Within r2SCAN, PbCa2TeO6 (R3, No. 146) is found to have a volume of 14.8 Å³ per atom.

Within r2SCAN, URbO3Cl (P21/m, No. 11) is found to have an electrons per atom (filled shells, Rb 4p) of 6.0, a band centre from the valence band top (filled shells, Rb 4p) of -8.95 eV, an electrons per atom (filled shells, U 6d) of 1.7, a band centre from the valence band top (filled shells, U 6d) of -3.40 eV, an electrons per atom (filled shells, U 5f) of 2.6 and a band centre from the valence band top (filled shells, U 5f) of -1.99 eV.

Within AM05, Al7As5Sb2 (I-4m2) is found to have a hole mass (harmonic mean over directions) of 0.234 m_e.

Within r2SCAN, a (110)-oriented surface of MoVNb2 (F-43m, No. 216) (slab thickness = 4.5 Å) is found to have a density of states within about 0.2 eV of the Fermi level of 1.380 states/eV per atom.

Ba4CuAuAs2 (P4/mmm) (1 + 1 superlattice) was studied in AM05, where its mean electron effective mass equals 0.13 electron masses.

Within r2SCAN, Sc8P3OS4 (R-3m, No. 166) is found to have a unscreened plasma energy of free electrons of 3.79 eV, a least unscreened plasma energy over polarisations of 3.31 eV, a lowest plasmon of 1.90 eV, a width of clear window above plasmon of 0.00 eV, a sunlight absorbed by an opaque piece of 50 % and a daylight through a 10 nm film of 68 %.

Within HSE06, DyTbK2Se4 (P2/m, No. 10) (remark: 4f levels left out) is found to have a computed band gap of 2.69 eV.

Within r2SCAN+rVV10, InGdTe2 (R-3m, No. 166) is found to have an electrons per atom (filled shells, Gd 5d) of 1.9, an electrons per atom (filled shells, Gd 4f) of 7.1, a band centre from the valence band top (filled shells, Gd 4f) of -6.48 eV, an electrons per atom (filled shells, In 5s) of 1.9, a band centre from the valence band top (filled shells, In 5s) of -4.20 eV and an electrons per atom (filled shells, In 5p) of 1.1.

Within r2SCAN, InZn2La2 (Cmmm, No. 65) is found to have a colour CIELAB (L*) of 80, a colour CIELAB (a*) of 0.00, a colour CIELAB (b*) of 1 and a colour CIELAB (C*) of 1.

PaAt4 (C2/m) was studied in r2SCAN+rVV10, where its volume equals 47.3 Å³ per atom.

glassy Sn0.5Ge0.3W0.2Ox was studied in r2SCAN+rVV10 (remark: a learned potential made the glass), where its density equals 5.48 g/cm³.

Within r2SCAN, a (221)-oriented surface of pyrite-type PbO2 is found to have a surface energy of 0.85 J/m².

Ga3Ti4Sc2N3 (C2/c, No. 15) was studied in r2SCAN, where its field gradient Vzz (Sc) equals 2.01 ×10²¹ V/m², its field gradient's asymmetry (Sc) equals 0.17, its quadrupole coupling size (Sc) equals 10.7 MHz and its highest NQR line (Sc) equals 2.28 MHz.

AlAgY (P-62m, No. 189) was studied in SevenNet-0 (machine-learned potential), where its bulk modulus equals 72 GPa.

FeCsIO6 (P312, No. 149) was studied in r2SCAN, where its energy above hull equals 39 meV/atom, its cohesive energy equals 3.63 eV/atom, its density equals 4.51 g/cm³ and its formation energy with spin-orbit coupling equals -0.996 eV/atom.

IrCa2Si2 (C2/m, No. 12) was studied in r2SCAN, where its interband ε2 (3 eV) equals 12 and its interband ε2 (5 eV) equals 6.8.

zinc-blende InN ([110], [001] shear strain component = +6.75%) was studied in HSE06, where its computed band gap equals 0.36 eV. As measured, unstrained InN (zincblende, F-43m) has a band gap of 0.61 eV (direct).

AlKSiO4 (I-4, No. 82) (+1.2% (110) biaxial strain) was studied in r2SCAN, where its lowest optical phonon at the zone centre (negative if imaginary) equals 71.21 cm⁻¹, its mean electronic relative permittivity equals 2.249 and its long-wavelength refractive index (mean over directions) equals 1.500. When unstrained AlKSiO4 (kalsilite, P63) is measured, the refractive index is 1.541 (at 589 nm).

La6SbAs2P3 (C2/m) was studied in r2SCAN+rVV10, where its quadrupole coupling size (As) equals 2.85 MHz and its highest NQR line (As) equals 1.43 MHz.

A (211)-oriented surface of Ni2MnSc (P4/mmm, No. 123) was studied in r2SCAN, where its work function equals 3.67 eV.

Within vdW-DF3-opt2, paratellurite (TeO2) is found to have a formation energy of -1.15 eV per atom. As measured, it has a formation enthalpy of -77.1 kcal/mol (298 K).

CoVTe4 (P2/m) was studied in r2SCAN+rVV10, where its field gradient Vzz (Co) equals 2.41 ×10²¹ V/m², its field gradient's asymmetry (Co) equals 0.53, its quadrupole coupling size (Co) equals 24.5 MHz, its highest NQR line (Co) equals 5.10 MHz, its field gradient Vzz (V) equals 4.07 ×10²¹ V/m² and its field gradient's asymmetry (V) equals 0.72.

Within r2SCAN, ZnO (R3m) (remark: without LO-TO splitting) is found to have a highest zone-center phonon frequency of 553 cm⁻¹. In experiments on ZnO (P63mc), the highest zone-centre phonon is 552 cm⁻¹ (the silent B1 mode, at 10 K, by inelastic neutron scattering, on a single crystal).

Within r2SCAN, YRh2Sn (Fm-3m) is found to have a mean spins with what they induce (Rh) of 0.37 μB.

Within r2SCAN, Zn4IrRhGe2 (P-6m2, No. 187) is found to have an interband ε2 (0.5 eV) of 20, an interband ε2 (0.75 eV) of 14, an interband ε2 (1 eV) of 8.5, an interband ε2 (1.25 eV) of 8.3, an interband ε2 (1.5 eV) of 13 and an interband ε2 (2 eV) of 13.

Within r2SCAN, Sn2GeF6 (P-1, No. 2) is found to have a highest polar longitudinal frequency of 555 cm-1.

Within r2SCAN, LaZn2P2 (P-3m1) is found to have a plasma frequency of 4.00 eV, a rms Fermi velocity of 5.73 ×10⁵ m/s, a resistivity times mean free path of 18.1 ×10⁻¹⁶ Ω m², a lowest plasma frequency of 1.56 eV, a highest plasma frequency of 4.77 eV and a resistivity times mean free path along best axis of 12.9 ×10⁻¹⁶ Ω m².

Within r2SCAN with HSE06 band edges, a zirconium substitutional on samarium in CsSmC2O6 (C2/c, No. 15) (remark: 4f levels left out) is found to have a transition level above valence band (+1/0) of 4.30 eV and a transition level below conduction band (+1/0) of 1.75 eV.

Within AMSET without the carriers' screening of phonons (r2SCAN's bands fitted to HSE06's, with spin-orbit coupling), Ag3K2RbP2 (R-3m, No. 166) is found to have a share of polar phonons in the pure crystal's scattering of holes at 600 K of 96 %, a ratio of the best axis's peak power factor with holes at 600 K by AMSET to the worst axis's at that doping of 1.7, a peak power factor with holes at 600 K by AMSET along the best axis of 8.6 μW/(cm K²), a conductivity with 10¹⁹ holes per cm³ at 600 K by AMSET of 10 S/cm and a mobility with 10¹⁹ holes per cm³ at 600 K by AMSET of 6 cm²/(V s).

RbLaSnS4 (P21/m) was studied in r2SCAN+rVV10 shifted to the HSE06 gap, where its refractive index at 589 nm (at 28° from c) equals 2.25, its refractive index at 589 nm (along b) equals 2.31 and its refractive index at 589 nm (at 11° from a) equals 2.37.

Within r2SCAN, Y3LuO6 (C2, No. 5) is found to have an elastic constant (C11) of 249 GPa, an elastic constant (C12) of 115 GPa, an elastic constant (C13) of 95.3 GPa, an elastic constant (C22) of 228 GPa, an elastic constant (C23) of 115 GPa and an elastic constant (C33) of 249 GPa.

NpCa2Cs2O6 (C2/m, No. 12) was studied in r2SCAN, where its electron density of states mass equals 6.1 m_e, its effective density of conduction states at 300 K equals 3.8e+20 per cm³, its distance to the next conduction band of its spin equals 0.00 eV, its distance to the conduction bottom of the other spin equals 0.12 eV, its hole density of states mass equals 28 m_e and its effective density of valence states at 300 K equals 3.7e+21 per cm³.